Computed values

## triclinic Sn2ScNaF8 (P-1)
HSE results
calculated E_g (direct): 5.41 eV
calculated energy gap including spin-orbit interaction: 5.20 eV
calculated minimum vertical band gap in the presence of SOC: 5.39 eV

## glassy Sn15As50Te35 (at.%)
r2SCAN+rVV10 results
remark: a learned potential made the glass
harmonic heat capacity at 100 K: 0.191 J/g·K
harmonic heat capacity at 150 K: 0.219 J/g·K
harmonic heat capacity at 200 K: 0.231 J/g·K
harmonic heat capacity at 250 K: 0.237 J/g·K
harmonic heat capacity at 300 K: 0.241 J/g·K
harmonic heat capacity at 400 K: 0.245 J/g·K

## Ti2Rh5ZnB2 (P4/mbm)
r²SCAN results
mean atoms-in-molecules (AIM) basin volume for Ti: 9.7 Å3
mean atoms-in-molecules (AIM) basin volume for Rh: 16.1 Å3
mean atoms-in-molecules (AIM) basin volume for Zn: 10.8 Å3
mean atoms-in-molecules (AIM) basin volume for B: 6.9 Å3

## trigonal CdMg2O3 (P-3m1), H_i
DD-RSH-CAM results
remark: further charges may be stable
charge-state transition level (1+/1-) referenced to the VBM: 4.84 eV
charge-state transition level (1+/1-) under the CBM: 0.16 eV

## rhombohedral Ir3NiSc2 (R-3m)
r²SCAN results
mean atoms-in-molecules (AIM) basin volume for Sc: 10.5 Å3
mean atoms-in-molecules (AIM) basin volume for Ni: 12.2 Å3
mean atoms-in-molecules (AIM) basin volume for Ir: 20.4 Å3

## tetragonal GaAu3Pd4 (I4/mmm)
r²SCAN results
absolute value of the nuclear quadrupole coupling constant of gallium: 8.61 MHz
position of the highest-frequency peak in the gallium NQR spectrum: 4.30 MHz

## SrAs2O6 (P-31m), As vacancy
HSE results
charge-state transition level (2+/0) referenced to the VBM: 1.46 eV
charge-state transition level (2+/0) under the CBM: 4.13 eV
charge-state transition level (0/1-) referenced to the VBM: 2.16 eV
charge-state transition level (0/1-) under the CBM: 3.43 eV
charge-state transition level (1-/3-) referenced to the VBM: 3.98 eV
charge-state transition level (1-/3-) under the CBM: 1.61 eV

## tetragonal Pd2ScLa (P4/mmm)
r²SCAN results
number of electrons in occupied 5d states per La atom: 2.2
occupied La 5d band centre relative to E_F: -2.10 eV
number of electrons in occupied 4f states per La atom: 0.2
occupied La 4f band centre relative to E_F: -1.92 eV
number of electrons in occupied 3d states per Sc atom: 1.7
occupied Sc 3d band centre relative to E_F: -2.47 eV

## 2H-TaLiSe2
r²SCAN results
shear modulus: 52.7 GPa
modulus of elasticity: 128 GPa
Poisson ratio: 0.22
calculated density: 7.97 g/cm^3
bulk modulus (K): 74.0 GPa
universal anisotropy index (5G_V/G_R + K_V/K_R − 6): 0.23

## orthorhombic In6Ni3Pr (Pmmn)
r²SCAN results
ρλ along the worst axis: 35.0 ×10⁻¹⁶ Ω m²

## monoclinic ZnMg2S3 (Cc)
r²SCAN results
electron Fröhlich coupling constant: 0.789
polaron binding energy E_pol (electron): 39 meV
polaron-renormalized electron effective mass: 0.30 m₀
Fröhlich coupling constant α for holes: 1.86
E_bind of the hole polaron: 93 meV
effective mass of the hole polaron: 1.8 m₀

## HfV3S3Se5 (Pm), on the lattice of HfPt3S3Se5
HISS results
calculated electronic band gap: 0.00 eV

## (110)-oriented triclinic MgGe2O5 surface (P-1), outermost layer O, subsurface O, O and O
r²SCAN results
O surface-atom displacement along the outward normal, referenced to the slab center: 0.01 angstrom

## orthorhombic SnIn2ZnSb4 (Fmm2)
HSE results
strong optical absorption onset E_onset at 10 μm⁻¹: 1.550 eV
589 nm reflectivity: 42.18 %
refractive index n (λ = 589 nm): 4.104
extinction coefficient κ (λ = 589 nm): 1.530
refractive index n (λ = 193 nm): 0.888
extinction coefficient κ (λ = 193 nm): 2.291

## monoclinic MnGeF4 (C2/c)
r2SCAN+U results
electron m* at 19° relative to the a axis: 0.82 m₀
m_e* at 19° from the ab-plane normal: 1.6 m₀

## monoclinic ordered Y2Te0.5Se2.5 (C2/m)
r2SCAN+rVV10 results
first moment of the normalized yttrium partial phonon density of states: 139 cm⁻¹
first moment of the normalized tellurium partial phonon density of states: 113 cm⁻¹
first moment of the normalized selenium partial phonon density of states: 130 cm⁻¹

## cubic BAs (F-43m)
rVV10 results
calculated E_g (direct): 3.28 eV
observed: smallest direct gap 4.12 eV (zinc blende, 300 K, spectroscopic ellipsometry)

## Zn2SnGeAs4 (I-4)
HSE06 + SOC results
undoped electrical conductivity over relaxation time at 600 K: 0.0010 ×10¹⁸ per Ω m s
undoped electrical conductivity over relaxation time at 900 K: 0.026 ×10¹⁸ per Ω m s

## monoclinic CdC5ONH5Cl2 (C2/c)
r2SCAN+rVV10 results
absolute value of the nuclear quadrupole coupling constant of chlorine: 12.6 MHz
position of the highest-frequency peak in the chlorine NQR spectrum: 6.33 MHz

## monoclinic NaScH2P2O8 (Cc)
r2SCAN shifted to the HSE06 gap results
zero-frequency electronic refractive index: 1.58
optical dielectric constant: 2.50
refractive index n (λ = 589 nm): 1.60
static electronic birefringence: 0.019
589 nm birefringence: 0.020
constringence: 66

## triclinic Cu2C4N2H4SI2 (P-1)
r2SCAN+rVV10 shifted to the HSE06 gap results
refractive index at 589 nm at 33° to the c axis: 2.29
index of refraction at 47° to the b-axis for a wavelength of 589 nm: 2.56
n(589 nm) at 28° from the a axis: 3.02

## tetragonal Pd6VTe (P4/mmm)
r²SCAN results
magnetization M: 0.00 μ_B/atom

## monoclinic ZnSc3O (C2/m)
r²SCAN results
DOS at the Fermi level: 0.47 per eV per atom

## A15 Nb3Al (Pm-3n)
HISS results
DOS within ~0.4 eV of E_F: 0.973 states/eV per atom